| Crystal | Space group | System | measured | Theory | Remark | Calculated band gap [eV] |
|---|---|---|---|---|---|---|
| SrLaGa3O7 | Cmm2 | - | - | DFT-HSE06 | - | 5.04 |
| rhombohedral Sc₂SiGeSe₆ | R3 | - | - | r2SCAN+D3(BJ) | - | 1.43 |
| GaAl2As2Bi | I-4m2 | - | - | M06 | - | 1.38 |
| Ga₁.₈₇₅Dy₀.₁₂₅O₃ | C2/m | configurationally random alloy | - | DFT-HSE06 | 4f levels left out | 4.14 |
| monoclinic Yb(CH₃ON)₂(HCO₂)₃ | C2 | - | - | DFT-HSE06 | - | 4.45 |
| tetragonal Fr₂SnBrCl₅ | I4mm | - | - | DFT-HSE06 | - | 3.46 |
| orthorhombic IrB₂ | Pmmn | - | - | DFT-HSE06 | - | 0.00 |
| monoclinic Pt₂CoNiCu₂Al₄ | Cm | - | - | HISS+SOC | - | 0.00 |
| rhombohedral Pb₃CdSTe₃ | R3m | - | - | r2SCAN0 | - | 1.64 |
| monoclinic Na₃Np₂ZrS₆ | C2/m | - | - | DFT-HSE06 | - | 0.16 |
| Ni₂SiO₄ spinel | - | - | - | HSEsol | - | 4.41 |
| triclinic MnGa₂Se₃S | P1 | - | - | DFT-HSE06 | - | 2.83 |
| monoclinic Zn₃Al₃Sb₂AsSe₃ | Cm | - | - | DFT-HSE06 | - | 1.41 |
| orthorhombic RbNa₂As | Pmmn | - | - | DFT-HSE06 | - | 0.62 |
| hexagonal HfPdNiAl | P-6m2 | - | - | DFT-PBEsol | - | 0.00 |
| triclinic C₂₂H₂₂N₄NiO₄ | P-1 | - | - | DFT-HSE06 | - | 2.96 |
| hexagonal K₃GdSi₂O₇ | P6₃/mcm | - | - | DFT-HSE06 | - | 5.23 |
| monoclinic C₃H₄CdIN₃S | P2₁/c | - | - | DFT-HSE06 | - | 4.67 |
| pyrite-type MgF₂ | - | pressurized to 8 GPa | MgF2 (P42/mnm) at ambient pressure: band gap = 12.2 eV | EV93 | - | 8.44 |
| Al₀.₉₆₉B₀.₀₃₁P | F-43m | configurationally random alloy | - | DFT-HSE06 | - | 2.24 |
| ScPdZn11 | C2/m | - | - | DFT-r2SCAN | - | 0.00 |
| monoclinic Pb₂HgS₃(010) surface | C2/m | thickness t = 14.8 Å | - | DFT-PBEsol | - | 0.40 |
| rhombohedral TlBiSeS | R3m | - | TlBiSeS (trigonal layered, hexagonal setting, S/Se disordered, R-3m): band gap = 0.03 eV (2 K, infrared magneto-transmission) | DFT-HSE06 | - | 0.67 |
| tetragonal VBAsO | P4/nmm | - | - | DFT-HSE06 | - | 0.00 |
| triclinic Li₄CrNbW₂O₁₂ | P1 | - | - | r2SCAN+U | - | 2.28 |
| AgAlSnTe4 | I-4 | - | - | DD-RSH-CAM | - | 1.42 |
| CaMnOSe | Pnma | - | - | DFT-HSE06 | - | 3.24 |
| orthorhombic KBaPrTeS₂ | Cmcm | - | - | DFT-HSE06 | 4f levels left out | 1.22 |
| Na2Pd2US4 | C2/m | - | - | DFT-HSE06 | - | 0.26 |
| Pd6Sn2Ge | P-62m | - | - | DFT-HSE06 | - | 0.00 |
| WSi | P4/nmm | - | - | DFT (LDA) | - | 0.00 |
| Mg2Cu3Bi | R-3m | - | - | r2SCAN-L | - | 0.00 |